Simulation summary

Within revPBE, barium yttrium tantalate (space group No. 225) is found to have an E_f of -3.0 eV/atom.

Within r2SCAN+U, copper(II) molybdate (space group No. 14) is found to have an E_f of -1.6 eV/atom. Measurements on CuMoO4 (P-1) find a formation enthalpy of -226.6 kcal/mol.

YSi2 (space group P6/mmm) was studied in vdW-DF2, where its E_f equals -0.3 eV/atom.

Within PET-OMat-S (machine-learned potential), Cd2InVAs4 (space group No. 82) is found to have an E_f of 0.0 eV/atom.

ZrPd (space group No. 129) was studied in RPA@r2SCAN, where its E_f equals -0.6 eV/atom. In experiments on ZrPd (Cm), the formation enthalpy is -122.6 kJ/mol, or -0.6353 eV/atom (high-temperature mixing calorimetry at 1400 K).

Within r2SCAN, Y3ZrCo8 (space group R3m) is found to have an E_f of -0.1 eV/atom.

Within SCAN, BaCuInSn (space group No. 160) (remark: doubtful: it includes the strain energy of another functional's geometry) is found to have an E_f of -0.4 eV/atom.

Within r2SCAN+rVV10, MgAs4 (space group No. 92) is found to have an E_f of -0.3 eV/atom. As measured, MgAs4 (P41212) has a formation enthalpy of -126 kJ/mol, or -0.261 eV/atom (298 K).

Within LDA, Sc2SiAl (space group No. 51) (remark: doubtful: it includes the strain energy of another functional's geometry) is found to have an E_f of -0.6 eV/atom.

AgGa4P3Se2 (space group No. 160) was studied in r2SCAN+rVV10, where its E_f equals -0.4 eV/atom.

LiB2H7 (space group No. 5) was studied in r2SCAN, where its E_f equals -0.2 eV/atom.

Within r2SCAN, D0a TaNi3 is found to have an E_f of -0.3 eV/atom.

C12H8Br2CuN4 (space group P-1) was studied in PET-OMat-S (machine-learned potential) (remark: doubtful: it includes the strain energy of another functional's geometry), where its E_f equals 0.0 eV/atom.

Within r2SCAN+rVV10, TaOBr2Cl (space group No. 12) is found to have an E_f of -1.8 eV/atom.

Within r2SCAN, Hf2Pd3Cu3 (space group No. 155) is found to have an E_f of -0.5 eV/atom.

WTeCl9 (space group P-1) was studied in r2SCAN+U+rVV10, where its E_f equals -0.8 eV/atom.

Ru3In2Sb5 (space group I-43m) was studied in r2SCAN+rVV10, where its E_f equals -0.2 eV/atom.

Within HSE06, cyanospinel potassium tetracyanocadmate is found to have an E_f of -0.1 eV/atom.

Pb6TiO8 (space group P21/c) was studied in r2SCAN, where its E_f equals -1.6 eV/atom.

TiFeRhSn (space group No. 216) was studied in r2SCAN, where its E_f equals -0.5 eV/atom.

C7H5AlCl2O2 (space group P-1) was studied in r2SCAN+rVV10, where its E_f equals -0.6 eV/atom.

B2 ErAu was studied in SCAN, where its E_f equals -1.1 eV/atom.

thallium(I) orthovanadate (space group No. 44) was studied in LDA (remark: doubtful: it includes the strain energy of another functional's geometry), where its E_f equals -1.7 eV/atom.

InAlSe2 (space group I4/mcm) was studied in r2SCAN+rVV10, where its E_f equals -0.8 eV/atom.

Within r2SCAN, Ba2CaPd2 (space group No. 71) is found to have an E_f of -0.5 eV/atom.

Sc5ZrN6 (space group No. 12) was studied in r2SCAN, where its E_f equals -2.2 eV/atom.

BaZnGa2 (space group No. 63) was studied in PBEsol, where its E_f equals -0.4 eV/atom.

CaZn (space group No. 221) was studied in PBEsol, where its E_f equals -0.2 eV/atom.

BiVTeO6 (space group No. 18) was studied in r2SCAN, where its E_f equals -1.6 eV/atom.

C40H24F4N2O8Ru2 (space group No. 2) was studied in r2SCAN+rVV10, where its E_f equals -0.3 eV/atom.

Within r2SCAN, Li2Ca4Si4O13 (space group P-1) is found to have an E_f of -3.1 eV/atom.

Within r2SCAN, Au3Ti10N9 (space group No. 166) is found to have an E_f of -1.6 eV/atom.